Band gap, by material and method

### LaCo2B2 (I4/mmm)
| source | value | notes |
|---|---|---|
| experiment | 0 eV | metallic, no gap |
| DFT (LDA) | 0.00 eV | calculated |
| hybrid DFT (HSE06) | 0.00 eV | calculated |
| DFT (r2SCAN) | 0.00 eV | calculated |

### Chevrel-phase GdMo6S8
| source | value | notes |
|---|---|---|
| experiment | 0 eV | Chevrel phase, a metal, no gap |
| DFT (r2SCAN) | 0.00 eV | calculated |

### BaCuTeF (P4/nmm)
| source | value | notes |
|---|---|---|
| experiment | 2.3 eV | 298 K, bulk sample |
| hybrid DFT (HSE06) | 1.94 eV | calculated |
| PBE0, on the r2SCAN structure | 2.60 eV | calculated |
| DFT (LDA) | 0.77 eV | calculated |

### matlockite-type BaBrF
| source | value | notes |
|---|---|---|
| experiment | 8.3 eV | excitation spectrum threshold |
| experiment | 7.6 eV | optical gap, excitation spectrum threshold |
| PBE0 | 6.76 eV | calculated |
| DFT-PBEsol | 4.67 eV | calculated |
| DFT-PBE | 4.86 eV | calculated |

### OsSi2 (Cmce)
| source | value | notes |
|---|---|---|
| experiment | 1.4 eV | thermal activation of high-temperature resistivity |
| HISS | 1.74 eV | calculated |
| DFT (r2SCAN) | 1.10 eV | calculated |
| DFT-PBEsol | 0.79 eV | calculated |

### Sr2Cu2ZnO2S2 (I4/mmm)
| source | value | notes |
|---|---|---|
| experiment | 2.7 eV | - |
| experiment | 2.5 eV | - |
| DFT (r2SCAN) | 1.28 eV | calculated |
| DFT (LDA) | 0.67 eV | calculated |
| DFT-PBEsol | 0.71 eV | calculated |

### Nb3S4 (P63/m)
| source | value | notes |
|---|---|---|
| experiment | 0 eV | a metal, no gap |
| DFT-PBEsol | 0.00 eV | calculated |
| DFT (LDA) | 0.00 eV | calculated |
| DFT (r2SCAN) | 0.00 eV | calculated |

### NaBa3N (P63/mmc)
| source | value | notes |
|---|---|---|
| experiment | 0 eV | metallic, no gap |
| DFT-PBEsol | 0.00 eV | calculated |
| DFT (LDA) | 0.00 eV | calculated |
| DFT (r2SCAN) | 0.00 eV | calculated |

### Föppl-structure Li2O2
| source | value | notes |
|---|---|---|
| experiment | 3.0 eV | optical gap, powder, 295 K, UV/Vis diffuse reflectance |
| DFT (r2SCAN) | 2.83 eV | calculated |
| DFT-PBE | 2.04 eV | calculated |
| DFT-PBEsol | 2.11 eV | calculated |

### GaV4S8 (R3m)
| source | value | notes |
|---|---|---|
| experiment | 0.34 eV | rhombohedral lacunar spinel, single crystal, 10 K, infrared reflectivity |
| DFT-PBE | 0.21 eV | calculated |

### Ce2CoIn8 (P4/mmm)
| source | value | notes |
|---|---|---|
| experiment | 0 eV | a metal, no gap |
| DFT (r2SCAN) | 0.00 eV | calculated |
| DFT-PBE | 0.00 eV | calculated |

### NdZnAsO (P4/nmm)
| source | value | notes |
|---|---|---|
| experiment | 1.9 eV | optical |
| DFT-PBEsol | 0.00 eV | calculated |
| PBEsol+SOC | 0.00 eV | calculated |
| DFT (r2SCAN) | 0.00 eV | calculated |

### beta-UO3 (P21)
| source | value | notes |
|---|---|---|
| experiment | 2.17 eV | experimental value quoted from Idriss |
| hybrid DFT (HSE06) | 3.36 eV | calculated |
| DFT (r2SCAN) | 1.72 eV | calculated |
| DFT-PBE | 1.51 eV | calculated |

### BaOsO3 (Pm-3m)
| source | value | notes |
|---|---|---|
| experiment | 0 eV | a metal, no gap |
| DFT-PBEsol | 0.00 eV | calculated |
| hybrid DFT (HSE06) | 0.00 eV | calculated |
| DFT (LDA) | 0.00 eV | calculated |

### EuIr4In2Ge4 (I-42m)
| source | value | notes |
|---|---|---|
| experiment | 0.26 eV | optical |
| DFT (r2SCAN) | 0.09 eV | calculated |
| DFT-PBEsol | 0.00 eV | calculated |
| hybrid DFT (HSE06) | 0.34 eV | calculated |

### SrGe3 (I4/mmm)
| source | value | notes |
|---|---|---|
| experiment | 0 eV | a metal, no gap |
| r2SCAN+rVV10 | 0.00 eV | calculated |
| DFT (r2SCAN) | 0.00 eV | calculated |